First-principles data

| Formula | Symmetry | System | Theory | Remark | Volume [Å³/atom] | experimental value |
|---|---|---|---|---|---|---|
| Ti3VSi4 | Pmmm | - | DFT (LDA) | - | 13 | - |
| BaSr2Ca3As6 | R32 | - | DFT-PBEsol | - | 29 | - |
| AgAlSe2 | P4_2/m | - | vdW-DF2 | - | 34 | AgAlSe2 (I-42d): volume = 23.83 Å³/atom (diffraction) |
| K2Mn(SO4)2·2H2O | P-1 | - | DFT-PBEsol | - | 12 | volume = 11.94 Å³/atom (diffraction) |
| CdGa4Bi4Te | R3m | - | MACE-MPA-0 (machine-learned potential) | - | 33 | - |
| FeCu2Ga4 | I4/mmm | -3% biaxial strain parallel to (100) | SG4 | - | 13 | - |
| elpasolite Cs2KCuF6 | - | -2.4% biaxial strain parallel to (111) | DFT-PBEsol | - | 17 | - |
| WMn2 | P6_3/mmc | - | DFT (r2SCAN) | - | 13 | - |
| antiperovskite Sc3InN | Pm-3m | -1.2% biaxial strain in the (111) plane | DFT (r2SCAN) | - | 17 | unstrained Sc3InN (Pm-3m): volume = 17.60 Å³/atom (diffraction) |
| scheelite-type ErCrO4 | - | - | r2SCAN+U | - | 11 | ErCrO4 (I41/amd): volume = 12.84 Å³/atom (diffraction) |
| Pb2Hg3SSe4 | R3m | - | DFT-PBEsol | doubtful: the cells may differ in a second way, such as a distortion that only some of them made, so their differences needn't come from the stated change | 29 | - |
| BaCa2Ga4 | Immm | - | vdW-DF2 | - | 30 | - |
| t-LaVO4 | - | - | DFT-PBEsol | - | 15 | LaVO4 (P21/c): volume = 13.91 Å³/atom (diffraction) |
| CuAlTe2 | I-42d | [001] axis strained uniaxially by -1.5% | DFT (r2SCAN) | - | 27 | - |
| K2PbPuCl8 | Pmmm | - | r2SCAN+rVV10 | - | 28 | - |
| HgGaBr4 | P-1 | - | r2SCAN+D3(BJ) | - | 31 | - |
| C5H6N3NaO7 | P21/m | - | r2SCAN+rVV10 | - | 10 | volume = 10.46 Å³/atom (295 K, diffraction) |
| Ag2SiS3 | P2_1/c | - | SevenNet-0 (machine-learned potential) | - | 23 | - |
| Hg5S2SeTe2 | R3m | - | DFT (r2SCAN) | - | 30 | - |
| Sr3Ga2Sb4 | C2/c | - | r2SCAN+rVV10 | - | 32 | - |
| YPt2Zn | P4/mmm | - | N12 | - | 17 | - |
| Ni3Pd3In2Sn4 | Imm2 | - | PET-OMat-S (machine-learned potential) | - | 19 | - |
| EuAl | Pmmn | - | DFT (r2SCAN) | - | 27 | - |
| W2Co3Ag3 | Amm2 | at a pressure of 7.5 GPa | DFT (r2SCAN) | - | 14 | - |
| Au4AgSn3 | Pmm2 | - | DFT (LDA) | doubtful: it relaxed to a cell whose proportions differ from the given one's by over 8% | 21 | - |
| Te8S | C2 | - | r2SCAN+rVV10 | - | 33 | - |
| CuHgAs | P63mc | - | HSEsol | doubtful: it relaxed to a cell whose proportions differ from the given one's by over 8% | 21 | - |
| Au5In3 | Cmcm | - | DFT (r2SCAN) | - | 20 | - |
| Ba3RaF8 | Pm-3m | - | PET-MAD-S 1.6 (machine-learned potential) | - | 20 | - |
| PdSn2 | Fm-3m | -3% uniaxial strain along [001] | PET-OMAD-S (machine-learned potential) | - | 22 | unstrained PdSn2 (I41/acd): volume = 21.37 Å³/atom (diffraction) |
| NaLi2BrI2 | I4/mmm | at a pressure of 3 GPa | MS1 | - | 24 | - |
| Y3Cu2 | Cmmm | - | r2SCAN+rVV10 | - | 24 | - |